formula	symmetry	theory	remark	result	expt.
thenardite-type cadmium orthosilicate	-	B3LYP	-	calculated minimum direct band gap 3.51 eV	-
In2WO6	P42/mnm	HSE06	-	calculated minimum direct band gap 3.07 eV; calculated E_gap with SO coupling 3.06 eV; calculated direct band gap with SOC 3.06 eV	-
BiTaO4	P-1	HSE06	-	calculated minimum direct band gap 4.17 eV	band gap 2.77 eV (powder, UV-visible diffuse reflectance)
NaSrDyWO6	F-43m	HSE06	4f levels left out	calculated minimum direct band gap 3.98 eV	-
KPuTiO6	P-31c	r2SCAN	-	calculated minimum direct band gap 1.91 eV; calculated E_gap with SO coupling 1.58 eV	-
ordered CdSb0.75As0.25	P21	HSE06	-	calculated minimum direct band gap 0.77 eV	-
K2C6O4Br2·2H2O	P21/c	HSE06	-	calculated minimum direct band gap 2.30 eV; calculated E_gap with SO coupling 2.28 eV	-
Bi3InTe6	Cm	HSE06	-	calculated minimum direct band gap 1.12 eV	-
PSeBr	P21/c	HSE06	-	calculated minimum direct band gap 2.70 eV; calculated E_gap with SO coupling 2.51 eV	-
ordered Ge0.125Si0.875	R-3m	HSE06	-	calculated minimum direct band gap 1.07 eV; calculated E_gap with SO coupling 1.04 eV	-
Ba2AlTaO6	Fm-3m	GW (G0W0@r2SCAN)	-	calculated minimum direct band gap 5.72 eV; quasiparticle weight at the valence band maximum 0.77; renormalisation factor Z at the conduction-band minimum 0.82; calculated E_gap with SO coupling 5.62 eV; calculated direct band gap with SOC 5.62 eV	-
La6CmO12	R-3	HSE06	-	calculated minimum direct band gap 1.81 eV; calculated E_gap with SO coupling 1.83 eV	-
CaThB2N4	R32	HSE06	-	calculated minimum direct band gap 3.10 eV; calculated E_gap with SO coupling 3.08 eV	-
Ra2ZnN2	I4/mmm	HSE06	-	calculated minimum direct band gap 1.20 eV; calculated E_gap with SO coupling 0.98 eV; calculated direct band gap with SOC 1.03 eV	-
Ac2MnFeO6	Cmmm	HSE06	-	calculated minimum direct band gap 2.67 eV; calculated E_gap with SO coupling 2.45 eV	-
RhV3O9	C2/c	HSE06	-	calculated minimum direct band gap 2.24 eV; calculated E_gap with SO coupling 2.19 eV	-
calcium bromide iodide (CaIBr)	P21/m	HSE06	-	calculated minimum direct band gap 4.87 eV; calculated E_gap with SO coupling 4.54 eV; calculated direct band gap with SOC 4.58 eV	-
RbKCd3O4	Cm	HSE06	-	calculated minimum direct band gap 1.74 eV; calculated E_gap with SO coupling 1.74 eV	-
copper manganite (CuMn2O4)	Imma	HSE06	-	calculated minimum direct band gap 0.54 eV	-
AgZn2AlS4	I-42m	HSE06	-	calculated minimum direct band gap 3.09 eV	-
Na2OsF6	P-31m	HSE06	-	calculated minimum direct band gap 2.29 eV	-
LiAuS	Fddd	HSE06	-	calculated minimum direct band gap 2.09 eV	-
lutetium pyrosilicate (Lu2Si2O7)	P43212	HSE06	-	calculated minimum direct band gap 7.14 eV; calculated E_gap with SO coupling 7.02 eV; calculated direct band gap with SOC 7.14 eV	Lu2Si2O7 (C2/m): optical gap 7.15 eV (10 K, exciton peak in synchrotron VUV luminescence excitation)
CdInCrS4	Imma	HSE06	-	calculated minimum direct band gap 2.52 eV	-
aluminum orthoborate (AlBO3)	P21/c	HSE06	-	calculated minimum direct band gap 8.32 eV	-
Fr2KAuF6	Fm-3m	r2SCAN	-	calculated minimum direct band gap 1.64 eV; calculated E_gap with SO coupling 1.54 eV	-
ScTe5	P21/c	HSE06	-	calculated minimum direct band gap 0.94 eV	-
NaBeZnAs2	C2/m	HSE06	-	calculated minimum direct band gap 1.18 eV; calculated E_gap with SO coupling 0.78 eV	-
ordered Zr0.5Ti0.5O2	C2/m	HSE06	-	calculated minimum direct band gap 5.11 eV	Zr0.5Ti0.5O2 (alloy, Pbcn): band gap 3.65 eV (diffuse reflectance at room temperature)
(Cl2)(AsF6)	C2/m	HSE06	-	calculated minimum direct band gap 1.65 eV; calculated E_gap with SO coupling 1.59 eV	-
ScInTeSe	R3m	HSE06	-	calculated minimum direct band gap 1.41 eV; calculated E_gap with SO coupling 0.13 eV; calculated direct band gap with SOC 1.31 eV	-
tetradymite-type Bi2TeSe2	-	HSE06	-	calculated minimum direct band gap 1.20 eV; calculated E_gap with SO coupling 0.18 eV; calculated direct band gap with SOC 0.18 eV	Bi2TeSe2 (alloy, R-3m): band gap 0.25 eV (ARPES at 10-80 K)